Simulation summary

We ran HSE on chalcopyrite zinc tin arsenide and found that its calculated bandgap energy is 0.72 eV. When it is measured, the band gap is 0.7 eV.
We ran DFT-LDA on tetragonal strontium copper oxide SrCu2O4 (space group I41/a, tetragonal) and found that its calculated bandgap energy is 0.68 eV.
We ran HSE on CaTc2F11 (space group I4/mcm) and found that its calculated bandgap energy is 0.61 eV.
We ran HSE on Cs3RhF6 (space group R-3) and found that its calculated bandgap energy is 4.73 eV.
When monoclinic (H3O)Fe2O(AsF6)4F (space group Pm, monoclinic) is calculated with r2SCAN+U+rVV10, the calculated bandgap energy is 3.13 eV.
When monoclinic Hg3Zn3Se4Te2 (space group Cm, monoclinic) (+0.8% biaxial strain in the (100) plane) is calculated with GGA-PBEsol, the calculated bandgap energy is 0.00 eV.
We ran HSE on tetragonal titanium tin oxide TiSn2O4 (space group P42/mbc, tetragonal) and found that its calculated bandgap energy is 1.91 eV. In the lab, it shows a band gap of 1.5 eV (powder, surface photovoltage spectroscopy).
We ran HSEsol on rhombohedral magnesium aluminum selenide MgAl2Se4 (space group R-3m, rhombohedral) and found that its calculated bandgap energy is 2.05 eV.
We ran HSE on monoclinic CaPdSe2O6 (space group C2/c, monoclinic) and found that its calculated bandgap energy is 3.26 eV.
We ran HSE on orthorhombic barium antimonate (space group Fddd, orthorhombic) and found that its calculated bandgap energy is 4.20 eV.
We ran HSE on KCuHfSeS2 (space group Cmcm) and found that its calculated bandgap energy is 1.31 eV.
When a slab cut parallel to the (10-10) plane of chromium palladium phosphide CrPdP (about 11 Å thick, with Mo for the outermost Cr) is calculated with PBEsol+DMFT, the calculated bandgap energy is 0.00 eV.